Crystal  Symmetry  Case  measured  Method  Remark  Result
PbSi2O6  C2  -  -  r2SCAN meta-GGA  -  static k value 7
SrHf(BO3)2  P2_1/m  -  -  r2SCAN meta-GGA  -  calculated density 5.64 g/cm³; energy above the lowest-energy combination of other phases 51 meV atom⁻¹; E_coh 6.91 eV atom⁻¹
Cs2TlAgF6  Fm-3m  -  -  r2SCAN meta-GGA  -  calculated density 5.98 g/cm³; E_coh 3.48 eV atom⁻¹
B2 LaIn  -  -  -  phonons alone in r²SCAN, at 300 K  -  electron MFP at 300 K from r²SCAN 8.8 nm
body-centered cubic V  -  +1% biaxial strain in the (001) plane, other dimensions held  -  PET-MAD-S 1.6 (machine-learned potential)  -  E_strain 2.270 meV atom⁻¹; average in-plane stress (σ_xx + σ_yy)/2 (tensile > 0) 2.691 GPa
PdSn  Pnma  -  -  r²SCAN+rVV10  -  calculated density 9.75 g/cm³; E_coh 4.49 eV atom⁻¹; electronic DOS g(E_F) 0.236 per eV per atom
LaCoH5  Immm  -  -  r²SCAN+rVV10  -  V/N 9 Å³ per atom
BaNd2ZnS5  I4/mcm  -  -  r²SCANh  4f levels left out  theoretical direct gap E_g^dir 2.12 eV
TiGe3Si2N8  Pm  carbon atom occupying a nitrogen lattice site (site 2 of 8), 1 in 24  -  PBE+rVV10L  -  total spin magnetic moment of the cell 1 μB; maximum spin magnetic moment on a single atom 0.312 μB
SnS  P4_2/mmc  on the lattice of PtS  -  r2SCAN meta-GGA  doubtful  average Fermi velocity 5.440 10⁵ m/s
cuprite (Cu2O)  -  -  volume 12.96 Å³/atom (diffraction)  PET-OMAD-S+D3(BJ) (machine-learned potential)  -  V/N 12 Å³ per atom
AsSI  P2_1/c  -  -  r²SCAN+rVV10  -  calculated density 4.44 g/cm³; energy above the lowest-energy combination of other phases -17 meV atom⁻¹; E_coh 2.73 eV atom⁻¹
(SI2)(POI3)  P1  -  -  r²SCAN+D4  -  V/N 38 Å³ per atom
LiBF4  I-4  -  LiBF4 (P3121): formation enthalpy -1876 kJ/mol (298 K)  r2SCAN meta-GGA  -  E_form -3.2 eV atom⁻¹
Cu2CdSiSe4  I-4  neutral cadmium vacancy, 32-atom cell  -  DFT (PBEsol)  -  average outward displacement of the defect's nearest neighbors -0.246 Å; maximum host-atom displacement Δr_max 0.247 Å
rock-salt SrS  Fm-3m  at 6 GPa  -  DFT (PBEsol)  -  Poisson's ratio (Voigt–Reuss–Hill average) 0.277; polycrystalline longitudinal sound velocity 5.684 km/s; aggregate shear-wave velocity V_S 3.155 km/s; Θ_D (elastic) 361.6 K